Computed values

When Pb3Te2Se (P-3m1) is calculated with the study of doping limits (r²SCAN+rVV10, against HSE06's band edges), the n-type Fermi-level limit below EC is -0.03 eV. When a (10-10) slab of Dy2O2(CN2) (P-3m1, trigonal) (half a plane of CN2 termination above DyO) is calculated with DFT-r2SCAN (remark: 4f levels left out), the calculated surface band gap is 3.15 eV. We ran DFT-r2SCAN on Mg8In5Sn (I-4, tetragonal) and found that its atomic volume is 24 Å^3/atom. When Sn2TeSe3 (Pm) (at 300 K) is calculated with r²SCAN+rVV10, the median group velocity vg of the heat carriers in the most thermally resistive direction is 1.1 km s⁻¹ and the median heat-carrier lifetime in the least thermally conductive direction is 51 ps. We ran rev-vdW-DF2 on MoSSe (Cm, monoclinic) and found that its calculated Eg is 0.8 eV. When MoSSe (P3m1) is measured, the band gap is 1.96 eV (film, 1 layer, 13 K, scanning tunnelling spectroscopy). When conduction electrons in Cu3AsSe3S (Cm, monoclinic) is calculated with r²SCAN with spin–orbit coupling (remark: The undoped crystal's own electrons and holes change the coefficient by 10 μV/K or more up to 10²¹ per cm³ at 300 K, up to 10²¹ at 600 K and up to 10²¹ at 900 K, and the second set's often at heavier doping and lower temperature too. Those values, of which some even have their sign reversed, hang on the overlap, and on giving electrons and holes the same relaxation time. r2SCAN can close a real gap. HSE06 gives these bands no gap), the Seebeck coefficient S at T = 600 K and doping concentration 1e+18 cm⁻³ is 40 μV/K, the Seebeck coefficient S at T = 600 K and doping concentration 1e+19 cm⁻³ is 40 μV/K, the Seebeck coefficient S at T = 600 K and doping concentration 1e+20 cm⁻³ is 37 μV/K and the Seebeck coefficient S at T = 600 K and doping concentration 1e+21 cm⁻³ is -4 μV/K. We ran r²SCAN+U on TiTaV2O6 (P1, triclinic) (300 K) and found that its frequency below which phonons contribute 50% of κL in 100 nm grains is 87 1/cm and its frequency below which phonons contribute 90% of κL in 100 nm grains is 222 1/cm. We ran DFT-r2SCAN on MnFe5 (Cmmm, orthorhombic) and found that its CIELAB lightness is 75, its CIELAB a* (+ red, − green) is 0.00, its CIE b* is 2 and its colour coordinate C* (CIELAB) is 2. We ran DFT-r2SCAN on YAu (Cmcm, orthorhombic) and found that its shear elastic modulus is 16 GPa and its Young's modulus E is 47 GPa. When C7H10F6O3 (P2_1, monoclinic) is calculated with r²SCAN with spin–orbit coupling, the valence-band spin splitting is 0.00 meV and the magnitude of the conduction-band spin splitting is 0.00 meV. When RhBiP (P2_1/c, monoclinic) is calculated with DFT-r2SCAN, the ⟨V_Bader⟩(Rh) is 17.1 Å^3, the ⟨V_Bader⟩(Bi) is 24.1 Å^3 and the ⟨V_Bader⟩(P) is 18.0 Å^3. We ran r²SCAN+rVV10 on InBi3 (C222, orthorhombic) and found that its worst-axis resistivity scaling figure of merit ρ0 × λ is 11.7 ×10⁻¹⁶ Ω m². We ran revPBE+D3 on perovskite potassium tantalate and found that its bulk modulus B is 191 GPa. When it is measured, the bulk modulus is 230 GPa. We ran HSEsol on Mg2Ru2P(100) (P4/mbm, tetragonal) (9.0 Å slab) (remark: doubtful: it includes the strain energy of another functional's geometry) and found that its surface energy γ is 2.1 J/m2. When the Ge_{In}-C_{O} complex in bixbyite indium oxide is calculated with PBE0 (remark: at or just beyond a band edge in HSE06), the transition level ε(3+/0) measured from the VBM is 3.10 eV and the transition level ε(3+/0) measured down from the CBM is 0.21 eV. We ran r²SCAN+rVV10 on Cu2GeTe4 (I-42m, tetragonal) and found that its calculated band gap in the presence of spin-orbit coupling is 0.00 eV. We ran r²SCAN+rVV10 on P-62m TaN(10-10) on P4/nmm NaMgAs(001), fit 2 and found that its shortest film–substrate distance is 2.24 Å. When CaY5As6 (C2/m, monoclinic) is calculated with r²SCAN+rVV10, the average net Bader charge per Ca atom is 1.42 e, the average net Bader charge per Y atom is 1.82 e and the average net Bader charge per As atom is -1.75 e. When K3Bi3UTe8 (R-3m, rhombohedral) is calculated with r²SCAN+rVV10, the U spin moment magnitude (with SOC) is 1.97 μ_B. We ran r²SCAN+rVV10 on C10H6Cl3NO2S (P-1) and found that its conduction-band effective mass at 3° from [1−10] is 4.4 m_0, its conduction-band effective mass at 27° from [110] is 13 m_0 and its electron effective mass perpendicular to the ab plane is 45 m_0. We ran DFT-r2SCAN on ScHfSe3 (C2/m, monoclinic) and found that its free-carrier plasma energy without interband screening is 3.44 eV, its unscreened plasma energy (minimum over polarisation directions) is 2.54 eV, its lowest bulk plasmon energy is 1.56 eV, its transparency window width above the plasmon energy is 0.57 eV, its solar absorptance of an opaque sample is 64 % and its T_vis of a 10 nm film is 67 %. When InAlSe3 (C2/m) (at 1.5 GPa) is calculated with r²SCAN+D3(BJ), the minimum optical phonon frequency ω_min at the Γ point (imaginary modes negative) is 41.85 1/cm. When B2 ScMg is calculated with DFT-r2SCAN, the shear elastic modulus is 32 GPa and the Young's modulus E is 79 GPa. When Cs2MgI4(100) (I4/mmm, tetragonal) (14.5 Å slab) is calculated with DFT-HSE06, the mean distance to the closest neighbouring atom is 3.183 Å, the height difference between the highest and lowest nuclei in the film is 12.31 Å and the minimum atomic pair distance r_min is 2.826 Å.